Simulation summary

Q: What does PBE+D3(BJ) give for BaAlGeH in No. 156 (at a pressure of 8 GPa)?
A: The lowest Γ-point phonon frequency excluding acoustic modes (imaginary reported as negative) is 131.4 cm^-1.

Task: estimate the DFT-PBEsol result for ordered Mg₀.₅Zn₀.₅S₀.₅Se₀.₅ in No. 25 ((010) plane strained biaxially by +2.4%, remaining dimensions unchanged).
Answer: average electron effective mass 0.17 m0

Q: What does r2SCAN+rVV10 give for Li₂Rh₃CuBi₃ in No. 193?
A: The calculated bandgap energy is 0.00 eV.

Q: What does DFT-PBE give for CaCo₂O₄ in No. 82?
A: The density is 4.07 g/cc, the signed distance to the hull of all other phases (positive above) is 181 meV per atom, the E_coh per atom is 4.96 eV/atom and the density of states at the Fermi energy is 0.98 per eV per atom.

Q: What does rev-vdW-DF2 give for Cu₃Te in No. 166?
A: The heat of formation is -0.01 eV/atom.

Task: estimate the r2SCAN+rVV10 result for CeOF2 in P63/mmc.
Answer: density 6.77 g/cc and E_coh per atom 6.17 eV/atom

Task: estimate the DFT-PBE result for MnP-type IrSi in Pnma.
Answer: mean atomic volume 14.4 A^3/atom
When it is measured, the volume is 13.99 Å³/atom (diffraction).

Q: What does DFT-r2SCAN give for K₂Li₂SiSe₄ in No. 21?
A: The density is 3.19 g/cc, the signed distance to the hull of all other phases (positive above) is 25 meV per atom and the E_coh per atom is 3.39 eV/atom.

Task: estimate the DFT-PBEsol result for ZnFeO₂ in No. 123 (remark: doubtful: it includes the strain energy of another functional's geometry).
Answer: heat of formation -0.93 eV/atom

Task: estimate the DFT-PBEsol result for HfNiSn half-Heusler (at a pressure of 4 GPa).
Answer: lowest Γ-point phonon frequency excluding acoustic modes (imaginary reported as negative) 181.3 cm^-1, mean phonon thermal conductivity κph at a temperature of 300 K 21.45 W m⁻¹ K⁻¹ and average κL at 300 K (isotopically pure) 22.28 W m⁻¹ K⁻¹
Experiment gives HfNiSn (MgAgAs type, F-43m) at ambient pressure a thermal conductivity of 7 W/(m K) (298 K, approximate value).

Q: What does DFT-PBEsol give for ScAl2GaN4 in R-3m?
A: The mean atomic volume is 9.3 A^3/atom.

Q: What does DFT-PBE give for RbGd₂SbS₂ in No. 194?
A: The density is 5.46 g/cc, the signed distance to the hull of all other phases (positive above) is 29 meV per atom and the E_coh per atom is 4.43 eV/atom.

Q: What does revTPSS give for rutile SnO2 in P42/mnm (-3% biaxial strain in the (001) plane, other dimensions held)?
A: The calculated min. direct gap is 1.458 eV.
When SnO2 (P42/mnm) is measured, the band gap is 3.6 eV (n-type).

Q: What does DFT-r2SCAN give for MgSiO₃ in No. 2?
A: The heat of formation is -3.03 eV/atom.
Experimentally, MgSiO3 (enstatite, Pbca) has a formation enthalpy of -3.2107 eV/atom (298 K).

Task: estimate the r2SCANh result for NaCaP in No. 216.
Answer: heat of formation -1.00 eV/atom

Q: What does SevenNet-l3i5 (machine-learned potential) give for Zr₂TaC₂N in No. 164?
A: The second-order elastic constant C44 is 147.8 GPa, the VRH Poisson's ratio is 0.278, the speed of sound (longitudinal, polycrystalline) is 6.856 km s⁻¹, the transverse elastic wave velocity in the polycrystal is 3.801 km s⁻¹ and the θD^el is 547.8 K.

Q: What does PBEsol with the coupling to phonons give for SrCu₄Ag in No. 65?
A: The Sommerfeld coefficient is 7.54 mJ/(mol K²).

Task: estimate the isotropic Eliashberg theory in PBEsol result for LaZn₂Al₂ in No. 139.
Answer: isotropic Eliashberg Tc 0.0 K

Task: estimate the DFT-r2SCAN result for tetragonal TiH₂.
Answer: mean atomic volume 7.1 A^3/atom
Experiment gives TiH2 (I4/mmm) a volume of 7.25 Å³/atom (diffraction).

Task: estimate the WC result for β-HgS in F-43m.
Answer: mean atomic volume 26.0 A^3/atom
Measurements on it find a volume of 25.05 Å³/atom (diffraction).

Task: estimate the a calculation of effective masses (r2SCAN on HSE06's structure, without spin-orbit coupling) result for double perovskite Ba₂InNbO₆.
Answer: effective hole mass mh* along the direction of smallest mass 2.13 m0, largest principal effective mass of holes 2.13 m0, energy separation to the next band at the valence band maximum 0.00 eV, minimum energy separation to the next conduction band for states near the CBM 0.20 eV, closest approach in energy of the top valence band to the next lower band around the VBM 0.00 eV and average effective mass of the heavier carrier (r2SCAN) 2.43 m0

Q: What does DFT-r2SCAN give for Ni2CoO4 in Cmmm?
A: The total magnetic moment per atom is 0.05 μB per atom.

Q: What does DFT-PBEsol give for Ti2Be3Zn in R-3m?
A: The mean atomic volume is 11.7 A^3/atom.

Task: estimate the DFT-r2SCAN result for CsCON in R-3c.
Answer: density 3.82 g/cc, signed distance to the hull of all other phases (positive above) -32 meV per atom and E_coh per atom 5.08 eV/atom

Q: What does revPBE give for phi-AgIn₂ (at a pressure of 4 GPa)?
A: The near-Fermi-level density of states (DOS, window half-width ≈ 0.2 eV) is 0.399 states/eV per atom.

Task: estimate the r2SCAN+U result for Li2MnTeO6 in P-31c.
Answer: density 4.70 g/cc and signed distance to the hull of all other phases (positive above) -39 meV per atom

Task: estimate the DFT-HSE06 result for Si₄As₂Te₃ in No. 147.
Answer: calculated minimum direct energy gap 1.91 eV

Task: estimate the DFT-r2SCAN result for CaGd2B6C3 in R-3m.
Answer: mean atomic volume 11.7 A^3/atom

Task: estimate the non-SCC DFTB (tight binding) result for zinc-blende BN (under biaxial strain of -0.5% in the (001) plane).
Answer: strain energy per atom 0.699 meV per atom and average in-plane stress (tensile positive) -3.570 GPa

Q: What does PET-OMAD-S (machine-learned potential) give for LaRu₂Si₂ in No. 139 (remark: without LO-TO splitting)?
A: The highest phonon wavenumber at q = 0 (without LO–TO splitting) is 381 cm^-1.

Task: estimate the DFT-r2SCAN result for CaNiSn in No. 129.
Answer: total magnetic moment per atom 0.00 μB per atom

Task: estimate the DFT-r2SCAN result for RbKMoO₄ in No. 12.
Answer: heat of formation -2.27 eV/atom